Simulation summary

Ta<sub>2</sub>NbIr (Ama2, no. 40) was studied in r²SCAN, where its bare Drude plasma energy equals 3.89 eV, its lowest plasmon energy ħω_pl equals 23.02 eV, its fraction of incident sunlight absorbed by an opaque specimen equals 36 %, its visible transmittance T<sub>vis</sub> at a film thickness of 10 nm equals 11 %, its width of the hyperbolic region equals 0.00 eV and its avg. Im ε<sub>inter</sub> for λ from 800 to 2500 nm equals 55.
Within mBEEF, CoPt<sub>2</sub>Ni<sub>2</sub> (I4mm, no. 107) is found to have a density of electronic states g(E) within roughly 0.2 eV on either side of the Fermi level of 0.988 states/eV per atom, a spin polarization near E<sub>F</sub> of -66.40 % and a largest atomic spin magnetic moment of 2.096 μ_B.
AgBS<sub>2</sub> (C2/c, no. 15) was studied in r²SCAN+rVV10 shifted to the HSE06 gap, where its long-wavelength limit of the optical refractive index n<sub>∞</sub> equals 2.41, its clamped-ion dielectric permittivity ε(∞) equals 5.80, its 589 nm refractive index equals 2.54, its birefringence Δn at long wavelengths equals 0.176, its refractive-index anisotropy at 589 nm equals 0.194 and its direct absorption onset at α = 1 μm⁻¹ equals 2.82 eV.
Within GGA-PBEsol, Ti3Cr2 (R-3m) (on the lattice of Ti3Mo2) is found to have a lowest optical phonon frequency at Γ (imaginary shown as negative) of 106.7 cm-1.
Ta<sub>3</sub>AlC<sub>2</sub> MAX phase was studied in LDA, where its ΔH<sub>f</sub> equals -0.65 eV atom⁻¹.
Within r²SCAN+rVV10, ReO3-type scandium(III) fluoride is found to have a mean atomic volume of 16.3 Å^3/atom. When it is measured, the volume is 16.15 Å³/atom (300 K, diffraction).
Bi<sub>3</sub>Sb<sub>2</sub> (Cm, no. 8) was studied in r²SCAN+rVV10, where its second-order elastic constant C<sub>46</sub> equals -13.7 GPa.
Within r²SCAN, Cs2Li3GaO4 (Ibam) is found to have a ΔH<sub>f</sub> of -1.92 eV atom⁻¹.
Mg2Sn5S5Se2 (R3m) (-2.4% biaxial strain in the (10-10) plane, other dimensions held) was studied in LDA, where its density of electronic states g(E) within roughly 0.4 eV on either side of the Fermi level equals 0.070 states/eV per atom.
a CuAgZn<sub>2</sub>(331) slab (Fm-3m, no. 225) was studied in r²SCAN, where its surface energy equals 1.20 J m-2.
Within GGA-PBEsol, Pb<sub>6</sub>STe<sub>2</sub>Se<sub>3</sub> (C2/m, no. 12) (remark: doubtful) is found to have an average electron effective mass of 0.12 m_e.
HfNiRuZn (Pmmm) was studied in r²SCAN, where its average Bader volume of Hf equals 12.4 Å^3, its average Bader volume of Ni equals 14.1 Å^3, its average Bader volume of Ru equals 18.1 Å^3 and its average Bader volume of Zn equals 12.5 Å^3.
Within r²SCAN, SrAgGaSn<sub>2</sub> (I-4m2, no. 119) is found to have a real part of the dielectric function at 633 nm of 2.2 and a dielectric loss factor ε″ at 633 nm wavelength of 24.
the Ag(111)/RbLuO<sub>2</sub>(0001) interface was studied in r²SCAN+rVV10 with HSE06 band edges (remark: this method failed a lab check: a barrier's change between two metals on one substrate), where its electron Schottky barrier equals 4.43 eV and its hole Schottky barrier equals 0.743 eV.
Within r²SCAN + SOC, free holes in Cu<sub>2</sub>AlBSe<sub>4</sub> (I-4, no. 82) is found to have an absolute Seebeck coefficient S(T = 900 K) at doping level N = 1e+18 cm⁻³ of 751 μV K⁻¹, an absolute Seebeck coefficient S(T = 900 K) at doping level N = 1e+19 cm⁻³ of 553 μV K⁻¹, an absolute Seebeck coefficient S(T = 900 K) at doping level N = 1e+20 cm⁻³ of 359 μV K⁻¹ and an absolute Seebeck coefficient S(T = 900 K) at doping level N = 1e+21 cm⁻³ of 183 μV K⁻¹.
Zr<sub>4</sub>GaGe<sub>7</sub> (I-4m2, no. 119) was studied in r²SCAN, where its ΔH<sub>f</sub> equals -0.64 eV atom⁻¹.